Computed values

Calculations on La3AlS6 (space group Cmc21) with r2SCAN+rVV10 yield a constant-volume heat capacity at 50 K of 61 J/(mol K), a constant-volume heat capacity at 100 K of 138 J/(mol K), a constant-volume heat capacity at 200 K of 205 J/(mol K), a constant-volume heat capacity at 298 K of 227 J/(mol K), a constant-volume heat capacity at 600 K of 243 J/(mol K) and a constant-volume heat capacity at 1000 K of 247 J/(mol K).

With r2SCAN, we obtain for ordered Ga0.5Al0.5P (space group R3m, No. 160) a constant-volume heat capacity at 50 K of 7.2 J/(mol K), a constant-volume heat capacity at 100 K of 19.0 J/(mol K), a constant-volume heat capacity at 200 K of 35.2 J/(mol K), a constant-volume heat capacity at 298 K of 42.0 J/(mol K), a constant-volume heat capacity at 600 K of 47.8 J/(mol K) and a constant-volume heat capacity at 1000 K of 49.0 J/(mol K).

With r2SCAN, we obtain for Ni3RhAl4 (space group P4/mmm) a constant-volume heat capacity at 50 K of 28.0 J/(mol K), a constant-volume heat capacity at 100 K of 89.6 J/(mol K), a constant-volume heat capacity at 200 K of 155.2 J/(mol K), a constant-volume heat capacity at 298 K of 176.8 J/(mol K), a constant-volume heat capacity at 600 K of 193.6 J/(mol K) and a constant-volume heat capacity at 1000 K of 197.6 J/(mol K).

With r2SCAN+U+rVV10, we obtain for Tl2Ni(H2P2O7)2·2H2O (space group P-1, No. 2) a constant-volume heat capacity at 50 K of 108 J/(mol K), a constant-volume heat capacity at 100 K of 202 J/(mol K), a constant-volume heat capacity at 200 K of 332 J/(mol K), a constant-volume heat capacity at 298 K of 425 J/(mol K), a constant-volume heat capacity at 600 K of 586 J/(mol K) and a constant-volume heat capacity at 1000 K of 673 J/(mol K).

With r2SCAN, we obtain for cubic dititanium carbide (Ti2C) a constant-volume heat capacity at 50 K of 3.9 J/(mol K), a constant-volume heat capacity at 100 K of 19.5 J/(mol K), a constant-volume heat capacity at 200 K of 43.5 J/(mol K), a constant-volume heat capacity at 298 K of 56.1 J/(mol K), a constant-volume heat capacity at 600 K of 69.0 J/(mol K) and a constant-volume heat capacity at 1000 K of 72.6 J/(mol K).

Calculations on NaLa2(CO3)3F (space group P-6m2) with r2SCAN yield a constant-volume heat capacity at 50 K of 51 J/(mol K), a constant-volume heat capacity at 100 K of 141 J/(mol K), a constant-volume heat capacity at 200 K of 222 J/(mol K), a constant-volume heat capacity at 298 K of 264 J/(mol K), a constant-volume heat capacity at 600 K of 336 J/(mol K) and a constant-volume heat capacity at 1000 K of 371 J/(mol K).

With r2SCAN, we obtain for Cs3SiF7 (space group P4/mbm) a constant-volume heat capacity at 50 K of 97 J/(mol K), a constant-volume heat capacity at 100 K of 145 J/(mol K), a constant-volume heat capacity at 200 K of 199 J/(mol K), a constant-volume heat capacity at 298 K of 229 J/(mol K), a constant-volume heat capacity at 600 K of 260 J/(mol K) and a constant-volume heat capacity at 1000 K of 268 J/(mol K).

With r2SCAN, we obtain for CuMgZn2Se4 (space group I-42m, No. 121) a constant-volume heat capacity at 50 K of 67.2 J/(mol K), a constant-volume heat capacity at 100 K of 131.2 J/(mol K), a constant-volume heat capacity at 200 K of 176.8 J/(mol K), a constant-volume heat capacity at 298 K of 188.8 J/(mol K), a constant-volume heat capacity at 600 K of 196.8 J/(mol K) and a constant-volume heat capacity at 1000 K of 198.4 J/(mol K).

With r2SCAN+U, we obtain for Cu2CoO3 (space group Pmmn, No. 59) a constant-volume heat capacity at 50 K of 19.2 J/(mol K), a constant-volume heat capacity at 100 K of 54.0 J/(mol K), a constant-volume heat capacity at 200 K of 100.2 J/(mol K), a constant-volume heat capacity at 298 K of 122.4 J/(mol K), a constant-volume heat capacity at 600 K of 141.6 J/(mol K) and a constant-volume heat capacity at 1000 K of 146.4 J/(mol K).

With r2SCAN, we obtain for Ra2PbO4 (space group I4/mmm, No. 139) a constant-volume heat capacity at 50 K of 54.6 J/(mol K), a constant-volume heat capacity at 100 K of 98.7 J/(mol K), a constant-volume heat capacity at 200 K of 139.3 J/(mol K), a constant-volume heat capacity at 298 K of 155.4 J/(mol K), a constant-volume heat capacity at 600 K of 169.4 J/(mol K) and a constant-volume heat capacity at 1000 K of 172.2 J/(mol K).

With r2SCAN, we obtain for ilmenite-type calcium tin oxide (CaSnO3) a constant-volume heat capacity at 50 K of 11.5 J/(mol K), a constant-volume heat capacity at 100 K of 37.0 J/(mol K), a constant-volume heat capacity at 200 K of 77.0 J/(mol K), a constant-volume heat capacity at 298 K of 97.0 J/(mol K), a constant-volume heat capacity at 600 K of 116.5 J/(mol K) and a constant-volume heat capacity at 1000 K of 121.5 J/(mol K).

Calculations on SmBi2O4Cl (space group P4/mmm, No. 123) with r2SCAN yield a constant-volume heat capacity at 50 K of 48.0 J/(mol K), a constant-volume heat capacity at 100 K of 94.4 J/(mol K), a constant-volume heat capacity at 200 K of 147.2 J/(mol K), a constant-volume heat capacity at 298 K of 171.2 J/(mol K), a constant-volume heat capacity at 600 K of 191.2 J/(mol K) and a constant-volume heat capacity at 1000 K of 196.8 J/(mol K).

Experimentally, EuMg2Bi2 (P-3m1) has a heat capacity of 122 J/(mol K) (trigonal CaAl2Si2-type, single crystal, 300 K, PPMS heat capacity). With r2SCAN+rVV10, we obtain for EuMg2Bi2 (space group P-3m1, No. 164) a constant-volume heat capacity at 50 K of 58.0 J/(mol K), a constant-volume heat capacity at 100 K of 92.5 J/(mol K), a constant-volume heat capacity at 200 K of 114.5 J/(mol K), a constant-volume heat capacity at 298 K of 119.5 J/(mol K), a constant-volume heat capacity at 600 K of 123.5 J/(mol K) and a constant-volume heat capacity at 1000 K of 124.5 J/(mol K).

With r2SCAN, we obtain for mullite-type Bi2Ga2Al2O9 a constant-volume heat capacity at 50 K of 45 J/(mol K), a constant-volume heat capacity at 100 K of 110 J/(mol K), a constant-volume heat capacity at 200 K of 214 J/(mol K), a constant-volume heat capacity at 298 K of 276 J/(mol K), a constant-volume heat capacity at 600 K of 342 J/(mol K) and a constant-volume heat capacity at 1000 K of 362 J/(mol K).

With r2SCAN+rVV10, we obtain for Ba3LaYS6 (space group R-3c, No. 167) a constant-volume heat capacity at 50 K of 91 J/(mol K), a constant-volume heat capacity at 100 K of 180 J/(mol K), a constant-volume heat capacity at 200 K of 242 J/(mol K), a constant-volume heat capacity at 298 K of 258 J/(mol K), a constant-volume heat capacity at 600 K of 271 J/(mol K) and a constant-volume heat capacity at 1000 K of 273 J/(mol K).

Calculations on KSrBe2(BO3)2F (space group P63/m) with r2SCAN yield a constant-volume heat capacity at 50 K of 35 J/(mol K), a constant-volume heat capacity at 100 K of 88 J/(mol K), a constant-volume heat capacity at 200 K of 157 J/(mol K), a constant-volume heat capacity at 298 K of 204 J/(mol K), a constant-volume heat capacity at 600 K of 274 J/(mol K) and a constant-volume heat capacity at 1000 K of 303 J/(mol K).

With r2SCAN, we obtain for Sc4S3 (space group Cmmm, No. 65) a constant-volume heat capacity at 50 K of 26.6 J/(mol K), a constant-volume heat capacity at 100 K of 79.8 J/(mol K), a constant-volume heat capacity at 200 K of 135.8 J/(mol K), a constant-volume heat capacity at 298 K of 154.7 J/(mol K), a constant-volume heat capacity at 600 K of 169.4 J/(mol K) and a constant-volume heat capacity at 1000 K of 172.9 J/(mol K).

With r2SCAN, we obtain for Ba2CuO2F (space group R-3m, No. 166) a constant-volume heat capacity at 50 K of 51.0 J/(mol K), a constant-volume heat capacity at 100 K of 88.8 J/(mol K), a constant-volume heat capacity at 200 K of 120.6 J/(mol K), a constant-volume heat capacity at 298 K of 133.2 J/(mol K), a constant-volume heat capacity at 600 K of 144.6 J/(mol K) and a constant-volume heat capacity at 1000 K of 147.6 J/(mol K).

Calculations on GeB4O7 (space group Pmn21, No. 31) with r2SCAN yield a constant-volume heat capacity at 50 K of 11 J/(mol K), a constant-volume heat capacity at 100 K of 40 J/(mol K), a constant-volume heat capacity at 200 K of 100 J/(mol K), a constant-volume heat capacity at 298 K of 152 J/(mol K), a constant-volume heat capacity at 600 K of 240 J/(mol K) and a constant-volume heat capacity at 1000 K of 275 J/(mol K).

With r2SCAN+rVV10, we obtain for SrMgTe2 (space group Pnma, No. 62) a constant-volume heat capacity at 50 K of 48.0 J/(mol K), a constant-volume heat capacity at 100 K of 76.0 J/(mol K), a constant-volume heat capacity at 200 K of 92.0 J/(mol K), a constant-volume heat capacity at 298 K of 96.0 J/(mol K), a constant-volume heat capacity at 600 K of 98.8 J/(mol K) and a constant-volume heat capacity at 1000 K of 99.6 J/(mol K).

With r2SCAN, we obtain for Sr2Mn2O4Se (space group Pnma, No. 62) a constant-volume heat capacity at 50 K of 45.9 J/(mol K), a constant-volume heat capacity at 100 K of 95.4 J/(mol K), a constant-volume heat capacity at 200 K of 153.9 J/(mol K), a constant-volume heat capacity at 298 K of 183.6 J/(mol K), a constant-volume heat capacity at 600 K of 212.4 J/(mol K) and a constant-volume heat capacity at 1000 K of 219.6 J/(mol K).

With r2SCAN, we obtain for HgAs2O6 (space group P-31m, No. 162) a constant-volume heat capacity at 50 K of 27.9 J/(mol K), a constant-volume heat capacity at 100 K of 60.3 J/(mol K), a constant-volume heat capacity at 200 K of 118.8 J/(mol K), a constant-volume heat capacity at 298 K of 158.4 J/(mol K), a constant-volume heat capacity at 600 K of 203.4 J/(mol K) and a constant-volume heat capacity at 1000 K of 216.0 J/(mol K).

Calculations on NaNd2RuO6 (space group P21/c) with r2SCAN yield a constant-volume heat capacity at 50 K of 34 J/(mol K), a constant-volume heat capacity at 100 K of 86 J/(mol K), a constant-volume heat capacity at 200 K of 161 J/(mol K), a constant-volume heat capacity at 298 K of 199 J/(mol K), a constant-volume heat capacity at 600 K of 234 J/(mol K) and a constant-volume heat capacity at 1000 K of 244 J/(mol K).

Calculations on Sr2FeAlO6 (space group P4/mmm, No. 123) with r2SCAN+U yield a constant-volume heat capacity at 50 K of 23 J/(mol K), a constant-volume heat capacity at 100 K of 80 J/(mol K), a constant-volume heat capacity at 200 K of 163 J/(mol K), a constant-volume heat capacity at 298 K of 201 J/(mol K), a constant-volume heat capacity at 600 K of 235 J/(mol K) and a constant-volume heat capacity at 1000 K of 244 J/(mol K).